Sc6P2S3 [C2/m] | DFT (r2SCAN) | electrons per atom (filled shells, Sc 3d): 1.9 | band centre from the Fermi level (filled shells, Sc 3d): -2.94 eV | electrons per atom (filled shells, P 3p): 4.1 | band centre from the Fermi level (filled shells, P 3p): -3.54 eV | electrons per atom (filled shells, S 3p): 4.8 | band centre from the Fermi level (filled shells, S 3p): -5.42 eV
zincblende manganese telluride | r2SCAN+rVV10 and PBEsol+U | electronic permittivity: 6.75 | ionic permittivity: 1.95 | refractive index: 2.60 | birefringence: 0.000 | reflectance below the gap: 0.197 | electronic polarisability: 9.68 Å³ per formula unit [observed: MnTe (P63/mmc): refractive index = 3.26 (at 589 nm); MnTe (hexagonal, P63/mmc): electronic permittivity = 11.5 (single crystal, 300 K, unpolarised light, Kramers-Kronig of IR reflectance)]
Fr2RbCmF6 [Fm-3m] | DFT (r2SCAN) | mean Bader charge (Fr): 0.94 e | mean Bader charge (Rb): 0.90 e | mean Bader charge (Cm): 2.26 e | mean Bader charge (F): -0.84 e
manganese dioxide (MnO2) [R-3m] | r2SCAN+U+rVV10 shifted to the HSE06 gap | onset of direct absorption at 1 per μm: 3.52 eV | theoretical onset above band gap: 0.20 eV | onset of direct absorption at 10 per μm: 3.85 eV | direct absorption at 589 nm: 0.00 per μm | efficiency of an ideal solar cell 0.5 μm thick by direct absorption: 1.1 %
Ge(SeO3)2 [Pa-3], V_O center, at the allowed chemical potentials that minimize its formation energy | r2SCAN with HSE06 band edges | formation energy with Fermi level in mid gap: 1.68 eV
monoclinic strontium orthosilicate, V_O center, Wyckoff 4e, x = 0.15, y = 0.68, z = 0.64 | DD-RSH-CAM (remark: further charges may be stable) | transition level above valence band (+2/0): 5.01 eV | transition level below conduction band (+2/0): 3.27 eV
KAuCl4 [P21/c] | r2SCAN + SOC (remark: The undoped crystal's own electrons and holes change the coefficient by 10 μV/K or more up to 10¹⁸ per cm³ at 900 K, and the second set's often at heavier doping and lower temperature too. Those values hang on the gap, and on giving electrons and holes the same relaxation time. r2SCAN usually makes a gap too narrow. HSE06 gives these bands a gap of 2.59 eV; The holes are so heavy that they may hop rather than move in bands, which the calculation assumes) | undoped conductivity over relaxation time (900 K): 0.00044 ×10¹⁸ per Ω m s
Cd5OS4 [I-4m2] | SevenNet-l3i5 (machine-learned potential) | volume: 24 Å³ per atom
FePtAu2 [P4mm] | r2SCAN + SOC | magnetic anisotropy constant: -2.68 MJ/m³ | spin magnetisation: 0.66 T
YbLu3AlSiO9 [P2_1/c] | hybrid DFT (HSE06) | theoretical least direct gap: 1.52 eV
AgInSnSe2S2 [Imma] | G0W0 from r2SCAN (with r2SCAN's spin-orbit coupling added) | theoretical least direct gap by G0W0 with spin-orbit coupling: 1.14 eV | theoretical excess of the least direct gap over the band gap by G0W0 with spin-orbit coupling: 0.08 eV
FeCo3 [Fm-3m], neutral Fe vacancy, Fe-rich | DFT (r2SCAN) | defect formation energy: 1.9 eV
B6C [R-3m] | r2SCAN + SOC (remark: The undoped crystal's own electrons and holes change the coefficient by 10 μV/K or more up to 10²¹ per cm³ at 300 K, up to 10²¹ at 600 K and up to 10²¹ at 900 K, and the second set's often at heavier doping and lower temperature too. Those values hang on the overlap, and on giving electrons and holes the same relaxation time. r2SCAN can close a real gap) | undoped Seebeck coefficient with scattering by density of states (300 K): -101 μV/K | undoped Seebeck coefficient with scattering by density of states (600 K): -95 μV/K | undoped Seebeck coefficient with scattering by density of states (900 K): -81 μV/K
ordered In0.5Ga0.5F2 [C2/m] | DFT (r2SCAN) | mean electron mass: 0.56 electron masses
ZnWN2 [P6_3mc] | HSE06 + SOC | undoped Seebeck coefficient (300 K): -108 μV/K | undoped Seebeck coefficient (600 K): -99 μV/K | undoped Seebeck coefficient (900 K): -94 μV/K
V6FeGe [Pm-3] | DFT (r2SCAN) | Neel temperature: 27 K | mean field temperature: 36 K
Li2IrGa [F-43m] | vdW-DF2 | volume: 14 Å³ per atom [observed: Li2IrGa (Fm-3m): volume = 13.77 Å³/atom (diffraction)]
KCdSb [P4/nmm], Cd_i center, at the allowed chemical potentials that minimize its formation energy | r2SCAN+rVV10 with HSE06 band edges (remark: further charges may be stable) | formation energy with Fermi level at valence band top (charge +2): 1.92 eV | formation energy with Fermi level at valence band top (charge +1): 1.75 eV | formation energy with Fermi level at valence band top (charge 0): 1.97 eV
CuGaCl4 [P-42c] | DFT (r2SCAN) | largest shear thickness coupling k2: 1.8 % | largest clamped film e31f: 0.09 C/m² | largest harvesting figure: 0.17 GPa
C5H10F2N2 [C2/c] | r2SCAN+rVV10 | shear modulus: 5.3 GPa | Young's modulus: 13.9 GPa | Poisson ratio: 0.31 | density: 1.48 g/cm³ | hydrostatic bulk modulus: 11.7 GPa | universal anisotropy index: 2.0
beta-Sn [I41/amd], (110) surface, ending in half a plane of Sn over Sn | DFT (r2SCAN) | tensile surface stress averaged over directions: 0.5 N/m
AgAu2Zn2 [C2/m] | DFT (r2SCAN) | absorption of a small sphere in water (400 to 700 nm): 19 μm²/μm³ | absorption of a small sphere in water (700 to 1350 nm): 1.7 μm²/μm³
Ag3PSe4 [P-43n] | hybrid DFT (HSE06) | electronic permittivity: 7.33 | refractive index: 2.71 | birefringence: 0.000 | reflectance below the gap: 0.212 | electronic polarisability: 31.0 Å³ per formula unit
La4RhAg2In [R-3m] | OFR2 (remark: doubtful: it includes the strain energy of another functional's geometry) | energy of formation: -0.5 eV per atom